First-principles data

* Ga7AlSe8 [P3m1]: evGW@r2SCAN calculated energy gap 2.14 eV
* hexagonal manganese sulfide MnS2 [P6_3mc], spins up-down-up-down: r2SCAN+rVV10 calculated energy gap 0.51 eV; vs measured: MnS2 (Pa-3): band gap = 2.0 eV (approximate value quoted from Zhou et al.)
* BaSrScSbO6 [R3], on the lattice of BaSrScBiO6: DD-r2SCANH calculated energy gap 6.01 eV
* orthorhombic cesium silver oxide CsAgO2 [Pmmm]: LDA (VWN) calculated energy gap 0.61 eV
* Ti3TaRu4 [P4/mmm]: BEEF-vdW calculated energy gap 0.00 eV
* hexagonal intermetallic SrPd6Ga4 [P-6m2]: DFT (r2SCAN) calculated energy gap 0.00 eV
* tetragonal potassium gallium iodide K2GaI5 [I4mm]: hybrid DFT (HSE06) calculated energy gap 2.08 eV
* hexagonal molybdenum tungsten nitride MoWN4 [P-6m2], +3% biaxial strain in the (11-20) plane: hybrid DFT (HSE06) calculated energy gap 1.36 eV